{"compound": "BaSr₃Pt intermetallic", "space_group": "Pmn2₁, No. 31", "method": "r²SCAN+rVV10", "resistivity times mean free path along worst axis [×10⁻¹⁶ Ω m²]": 97.6}
{"compound": "lithium hexafluorogermanate", "space_group": "P321, No. 150", "method": "r²SCAN", "largest longitudinal e [C/m²]": 0.06, "largest longitudinal d [pC/N]": 1.0, "largest shear d [pC/N]": 4.2, "size of hydrostatic d [pC/N]": 0.0, "largest longitudinal g [mV m/N]": 17.0, "largest thickness coupling k2 [%]": 0.1}
{"compound": "alpha-magnesium hydride", "method": "LDA", "volume [Å³/atom]": 9.7, "lab value": "volume = 10.27 Å³/atom (diffraction)"}
{"compound": "lanthanum bismuth telluride La₆Bi₅Te", "space_group": "C2/m, No. 12", "system": "(010) slab, La₂BiTe-terminated, with La₂Bi₂ beneath", "method": "r²SCAN+rVV10", "work function [eV]": 3.03}
{"compound": "Ba3Ce2PaP6", "space_group": "C2/m", "method": "r²SCAN+rVV10", "states at the Fermi level [per eV per atom]": 0.89}
{"compound": "amorphous Ga₁₆Ge₅₀S₃₄ (at.%)", "method": "r²SCAN+rVV10", "remark": "a learned potential made the glass", "density [g/cm³]": 4.29}
{"compound": "a-Nd₀.₆B₀.₄O₁.₀₉N₀.₂₇/GaN heterojunction", "method": "r²SCAN", "remark": "a learned potential made the glass", "insulator density [g/cm³]": 5.482, "insulator's optical permittivity": 3.812}
{"compound": "magnesium cadmium sulfide Mg₂CdS₃", "space_group": "Fdd2, No. 43", "system": "point defect Li_Mg, Wyckoff 8a (0, 0, 0.5), at the chemical potential limit that most favors the defect", "method": "r²SCAN with HSE06 band edges", "formation energy with Fermi level at valence band top (charge +1) [eV]": 0.76, "formation energy with Fermi level at valence band top (charge 0) [eV]": 1.13, "formation energy with Fermi level at valence band top (charge -1) [eV]": 2.14}
{"compound": "Ca3Pd7Ga2", "space_group": "R-3m", "method": "r²SCAN", "resistivity times mean free path along worst axis [×10⁻¹⁶ Ω m²]": 30.2}
{"compound": "Ga4BiAs3", "space_group": "Amm2", "method": "r²SCAN+rVV10", "vibrational free energy (50 K) [meV/atom]": 29, "vibrational free energy (100 K) [meV/atom]": 25, "vibrational free energy (200 K) [meV/atom]": 4, "vibrational free energy (298 K) [meV/atom]": -28, "vibrational free energy (600 K) [meV/atom]": -168, "vibrational free energy (1000 K) [meV/atom]": -414}
{"compound": "sodium protactinium plutonium telluride Na₃PaPu₂Te₆", "space_group": "C2/m, No. 12", "method": "r²SCAN+rVV10", "plasma frequency [eV]": 0.28, "rms Fermi velocity [×10⁵ m/s]": 0.33, "resistivity times mean free path [×10⁻¹⁶ Ω m²]": 245, "lowest plasma frequency [eV]": 0.13, "highest plasma frequency [eV]": 0.34, "resistivity times mean free path along best axis [×10⁻¹⁶ Ω m²]": 158}
{"compound": "CaLaCuGa intermetallic", "space_group": "F-43m, No. 216", "method": "GGA-PBEsol", "phonon-limited resistivity at 300 K [μΩ cm]": 40.7}
{"compound": "lithium tartrate", "space_group": "Cc, No. 9", "system": "absolute temperature 300 K", "method": "r²SCAN+rVV10", "frequency below which heat is carried in 100 nm grains (90%) [cm-1]": 149}
{"compound": "gold tin antimonide Au₅Sn₄Sb", "space_group": "R-3m, No. 166", "method": "r²SCAN", "mean Bader charge (Au) [e]": -0.73, "mean Bader charge (Sn) [e]": 0.78, "mean Bader charge (Sb) [e]": 0.52}
{"compound": "Au₇Cu intermetallic", "space_group": "I4/mmm, No. 139", "method": "r²SCAN", "remark": "doubtful", "density of states within about 0.2 eV of the Fermi level [states/eV per atom]": 0.249}
{"compound": "ordered Cd₀.₂₅Hg₀.₇₅TlCl", "space_group": "I-42m, No. 121", "method": "vdW-DF3-opt1", "density of states within about 0.4 eV of the Fermi level [states/eV per atom]": 0.087}
{"compound": "NaNiVO4", "space_group": "P4122", "method": "r²SCAN", "shear modulus [GPa]": 67, "Young's modulus [GPa]": 173}
{"compound": "Fr2In(IO3)6", "space_group": "R-3", "method": "r²SCAN", "states at Fermi level with spin-orbit coupling [per eV per atom]": 0.41}
{"compound": "TaBe intermetallic", "space_group": "Fd-3m, No. 227", "method": "r²SCAN", "volume [Å³/atom]": 13.1}
{"compound": "indium rhenium sulfide InReS₃", "space_group": "P-1, No. 2", "method": "r²SCAN+rVV10", "density [g/cm³]": 6.04, "energy above competing phases [meV/atom]": 56, "cohesive energy [eV/atom]": 4.61}
{"compound": "Cs2Pt(SeO3)2", "space_group": "C2/m", "method": "r²SCAN", "energy above hull [meV/atom]": 74, "cohesive energy [eV/atom]": 3.80, "density [g/cm³]": 4.97, "formation energy with spin-orbit coupling [eV/atom]": -1.143}
{"compound": "Y₆CoIn₂ intermetallic", "space_group": "Fm-3m, No. 225", "method": "r²SCAN", "reflectance (450 nm) [%]": 42, "reflectance (550 nm) [%]": 52, "reflectance (633 nm) [%]": 54, "reflectance (650 nm) [%]": 53}
{"compound": "ordered Sn₀.₅Ge₀.₅Se₂", "space_group": "P222₁, No. 17", "system": "2/2 superlattice", "method": "GGA-PBEsol", "volume [Å³/atom]": 28.7}
{"compound": "Ba4SI3", "space_group": "R-3m", "method": "r²SCAN+rVV10", "volume [Å³/atom]": 38.9}